Crystal  Space group  System  Functional  Remark  Result  measured
Al₂B₃N₄As  Imm2  -  LDA  -  DOS within ~0.2 eV of EF 0.103 states/eV per atom  -
Y₂OS₂  P2₁/c  positive charge carriers (holes)  r2SCAN + spin-orbit coupling  -  Seebeck coefficient S at T = 300 K and doping concentration 1e+18 cm⁻³ 542 μV/K; Seebeck coefficient S at T = 300 K and doping concentration 1e+19 cm⁻³ 347 μV/K; Seebeck coefficient S at T = 300 K and doping concentration 1e+20 cm⁻³ 174 μV/K; Seebeck coefficient S at T = 300 K and doping concentration 1e+21 cm⁻³ 61 μV/K  -
Mg₄Sb₂O₉  P3̄c1  self-trapped electron polaron  r²SCAN  -  energy gain upon self-trapping 0.12 eV; energy level below the conduction band minimum 1.57 eV; structural distortion energy ΔE_dist 1.45 eV; hopping energy barrier E_hop 0.12 eV  -
Na₃CeBr₆  C2  -  r2SCAN+U shifted to the HSE06 gap  -  absorption threshold for vertical transitions at α = 1 μm⁻¹ 6.22 eV; theoretical energy difference ΔE (absorption onset minus band gap) 1.37 eV; absorption threshold for vertical transitions at α = 10 μm⁻¹ 7.24 eV; absorption coefficient at 589 nm from direct transitions 0.00 per μm; ideal PCE at 0.5 μm absorber thickness (direct transitions only) 0.0 %  -
LiCaBi  Pnma  -  r2SCAN+rVV10 shifted to the HSE06 gap  -  index of refraction along a at a wavelength of 589 nm 4.02; refractive index nb at 589 nm 4.16; refractive index along the c axis at 589 nm 4.23  -
LaYRh₄Si₄  P4/mmm  -  r²SCAN  -  shear modulus 87.4 GPa; Young modulus 218 GPa; lateral contraction ratio ν 0.24; mass density 7.37 g/cc; bulk modulus under hydrostatic loading 139 GPa; universal anisotropy index A^U 0.46  -
Ag₃Zn₈  C2/m  -  PET-OMat-S (machine-learned potential)  -  heat of formation -0.03 eV/atom  -
Ni₁₄PtSn  Amm2  -  r²SCAN  -  principal EFG component Vzz at the Sn site 5.34 ×10²¹ V/m²; ηQ(Sn) 0.76  -
Y₂AuCu  Amm2  -  GGA-PBEsol  -  DOS within ~0.2 eV of EF 0.797 states/eV per atom; average band velocity magnitude at EF 3.259 10⁵ m/s; polycrystalline shear modulus in the Voigt-Reuss-Hill approximation 16.82 GPa; E_VRH 47.25 GPa; free-carrier plasma energy averaged over all directions 3.705 eV; directionally averaged resistivity–mean free path product 15.12 10⁻¹⁶ Ω m²  -
GaAlSb₂  R3m  Mg-for-Ga substitution (Mg_Ga)  HSE06  -  (0/-) charge transition level above the VBM 0.03 eV; (0/-) charge transition level below the CBM 1.02 eV  -
YScAgZn  F-43m  -  r²SCAN  -  shear modulus 30.8 GPa; Young modulus 81.3 GPa; lateral contraction ratio ν 0.32; mass density 5.97 g/cc; bulk modulus under hydrostatic loading 76.0 GPa; universal anisotropy index A^U 0.55  -
SrZnSn  P6₃/mmc  -  r²SCAN  -  volume per atom 28.2 Å³/atom  -
KPbMoF₆  P3̄1c  -  r2SCAN+U  -  Curie temperature 0.69 K; MFA critical temperature Tc 0.89 K; Weiss temperature 0.89 K; magnon bandwidth W 0.21 meV; spin-wave stiffness 0.91 meV Å²; exchange stiffness coefficient 0.01 pJ/m  -
monoclinic EuNbO₄  -  -  r²SCAN  -  shear modulus 59.2 GPa; Young modulus 155 GPa; lateral contraction ratio ν 0.31; mass density 6.69 g/cc; bulk modulus under hydrostatic loading 133 GPa; universal anisotropy index A^U 0.64  -
AcH(CN₂)  Cmcm  -  r²SCAN  -  electron density-of-states effective mass 1.3 m_0; CB effective density of states at 300 K 3.8e+19 cm⁻³; energy offset of the second conduction band from the first 0.29 eV; effective mass (holes) 1.5 m_0; hole DOS mass mdh 4.9 m_0; Nv at 300 K 2.7e+20 cm⁻³  -
Hf₃ZrC₂N₂  P6̄m2  -  GGA-PBEsol  -  ab-plane electron-phonon resistivity at 300 K 29.93 micro-ohm cm; phonon-limited electrical resistivity ρc at 300 K 18.33 micro-ohm cm; e-ph coupling constant 0.379; electronic MFP λe (T = 300 K) 8.014 nm  -
AgGaTeS  Cc  (0 1 0) surface, terminated by Ag over Te, from the bulk band edges  HSE06  -  surface ionisation energy 5.75 eV  -
Fe₇Ru₂Si₉  P3̄m1  -  r²SCAN  -  bulk modulus K 268 GPa  -
Bi₁₂SnO₂₀  I23  N-for-O substitution (N_O), 8c position, (x, y, z) = (0.39, 0.39, 0.39)  r2SCAN with HSE06 band edges  further charges may be stable  emission FWHM at 300 K for electron capture in charge state 0 0.52 eV  -
Sn₂GeAs₄  C2/m  spin polarization neglected  r2SCAN+rVV10  -  mass density 5.20 g/cc; cohesive energy 3.34 eV/atom  -
Zn₅SSe₄  R3m  +2.4% biaxial strain parallel to (112̄0)  GGA-PBEsol  -  theoretical E_gap 0.98 eV  ZnS0.2Se0.8 (P63mc): band gap 2.84 eV (nanostructure, UV-vis absorption edge)
MnGa₂SeS₃  P1  600 K  r²SCAN  -  force from third-order IFCs as % of that from second-order IFCs at classical thermal displacements 27; Γ_4ph as a percentage of Γ_total for heat-carrying phonons 15; percentage of κ_lat carried by phonon coherences 3  -
RbRa4B3N6  Im-3m  (211) surface  r²SCAN  -  surface energy per unit area 0.61 J/m²  -
SrCa₂Te₂I₂  R3̄m  Sb-for-Te substitution (Sb_Te)  the study of a defect (r2SCAN+rVV10, against HSE06's band edges)  -  energy of formation of the defect with the Fermi energy at the gap centre, in the growth limit that favours it 0.64 eV  -
P4/mmm TiAl(110) on Cmcm Sr3Sn2O7(100)  -  -  r2SCAN+rVV10  this method failed a lab check: work of separation  interfacial work of separation 1.64 J/m²  -
Co₂Ag₃Al₃  P4/mmm  -  r2SCAN+rVV10  doubtful  volume per atom 14.3 Å³/atom  -
LaMg3Si8  P-4m2  -  r²SCAN  -  heat of formation 0.01 eV/atom  -
Na₂TbTmSe₄  P2/m  -  r2SCAN+rVV10  -  average net Bader charge per Na atom 0.86 e; average net Bader charge per Tb atom 1.88 e; average net Bader charge per Tm atom 1.91 e; average net Bader charge per Se atom -1.38 e  -
Mn  Im-3m  at 10 GPa  WC  -  DOS within ~0.2 eV of EF 1.927 states/eV per atom; average band velocity magnitude at EF 3.107 10⁵ m/s; spin polarization near EF 30.16 %; largest on-site spin moment 0.560 μ_B; enthalpy with the P63/mmc phase taken as zero 106.1 meV atom⁻¹  Mn (I-43m) at ambient pressure: ordered moment 0.2 μB (for Mn)
SrPb₂Ti₃O₉  Pm  neutral Pb vacancy (V_Pb) (site 1 of 2), 30 atoms/cell  GW (G0W0@HSE06)  -  theoretical largest energy gap near the Fermi level 2.088 eV; theoretical ε(lowest unoccupied) − ε(highest occupied) 2.088 eV  -
Fm-3m YH2(111) on R-3m Y2C(0001)  -  -  r2SCAN+rVV10  -  interfacial work of separation 1.66 J/m²; shortest distance across the interface 2.31 Å; contact potential difference -1.04 eV  -
CaBiRh₂O₆  R3  -  r²SCAN  -  shear modulus 63.4 GPa; Young modulus 167 GPa; lateral contraction ratio ν 0.32; mass density 7.69 g/cc; bulk modulus under hydrostatic loading 139 GPa; universal anisotropy index A^U 1.2  -